| Crystal | Space group | System | Method | Remark | Result | experiment |
|---|---|---|---|---|---|---|
| MgHgZn2TeSe3 | Cc | - | TASK | - | calculated energy gap 1.91 eV | - |
| TaV5Nb | P-1 | at 10 GPa | HSE06 | - | near-Fermi-level density of states (DOS, window half-width ≈ 0.4 eV) 1.101 states/eV per atom | - |
| wurtzite ZnO | P63mc | N on O's site next to interstitial H | HSE06 | N_O–H_i(+4) may not be converged | net spin magnetic moment m_s at defect charge +4 0 μB | - |
| a-S₃₃Se₃₁Ge₁₉As₁₇ | - | - | r²SCAN with HSE06's shift | a learned potential made the glass; this method failed a lab check: Tauc gap, between like materials | calculated band gap energy by the Tauc method 2.091 eV | - |
| Li2CuZnF8 | Cmmm | - | r2SCAN | - | mean atomic volume 10.3 Å³/atom | - |
| paraelectric LiNbO3 | R-3c | electrons | HSE06 with spin–orbit coupling | - | (S²σ/τ)_max at T = 300 K 33 ×10¹⁰ W/(m K² s); (S²σ/τ)_max at T = 600 K 78 ×10¹⁰ W/(m K² s); (S²σ/τ)_max at T = 900 K 120 ×10¹⁰ W/(m K² s) | - |
| RbRe₂O₄F₇ | P2/c | - | r²SCAN+rVV10 | - | energy above the ground-state hull 0.0 meV per atom; E_coh per atom 4.83 eV atom⁻¹; density 5.43 g/cm^3; DFT+SOC formation energy -2.355 eV atom⁻¹ | - |
| tetragonal PaAs₂(001) on a bcc Mo(110) substrate | - | - | r²SCAN+rVV10 | - | work of separation 3.11 J/m^2; closest atomic contact across the interface 2.50 Å; contact potential V_c -0.109 eV | - |
| SrCo₂Ge₂ | I4/mmm | - | r2SCAN | - | magnetization M 0.00 Bohr magnetons per atom | - |
| Co₂N (dicobalt nitride) | Pnnm | - | r²SCAN+rVV10 | - | mean atomic volume 8.8 Å³/atom | volume 9.52 Å³/atom (diffraction) |
| KCrF₄ | Cmcm | - | HSE06 | - | calculated energy gap 4.98 eV | - |
| Ba₅LaPd₄ | C2/m | - | r2SCAN | - | density of electronic states at ε_F 0.54 per eV per atom | - |
| NiTa2O6 | P42/mnm | - | HSE06 | - | calculated energy gap 4.30 eV | - |
| 9R-barium metasilicate | - | point defect Co(Si), Wyck. 6c, x/a = 0, y/b = 0, z/c = 0.38 | r²SCAN with HSE06 band edges | Its formation energy is below zero at every Fermi level, so either the crystal takes up this defect in bulk, or a competing phase that would limit it isn't listed | (0/−) thermodynamic transition level above the valence band edge 1.00 eV; (0/−) thermodynamic transition level below the conduction band edge 4.31 eV; (−/2−) thermodynamic transition level above the valence band edge 2.63 eV; (−/2−) thermodynamic transition level below the conduction band edge 2.68 eV; (2−/3−) thermodynamic transition level above the valence band edge 4.58 eV; (2−/3−) thermodynamic transition level below the conduction band edge 0.74 eV | - |
| SrRhZn | P4/nmm | - | r2SCAN | - | density of electronic states at ε_F 0.37 per eV per atom | - |
| C₁₆H₁₈N₄O₂ | P-1 | - | r²SCAN+rVV10 | - | n(N 2p) per atom summed over filled states 3.7; centre of gravity of the occupied N 2p states with respect to the top of the valence band -4.02 eV | - |